When Hg8SeTe7 (Pmm2) (-1.2% biaxial strain in the (001) plane) is calculated with r2SCAN, the volume is 35 Å³/atom. When C9H6FeO8 (P-1) is calculated with HSE06+D3(BJ), the volume is 12 Å³/atom. Experiment gives C9H6FeO8 (P-1) a volume of 11.81 Å³/atom (100 K, diffraction). When the (001) surface of CaP4 (P21/c) (ending in P over P and P, from the bulk band edges) is calculated with HSE06, the surface electron affinity is 4.4 eV. When a Cs-site vacancy in Cs(NH3)NH2 (Pnma) (in equilibrium with the host's decomposition products) is calculated with r²SCAN with HSE06 band edges (remark: further charges may be stable), the formation energy with Fermi level in mid gap is 1.76 eV.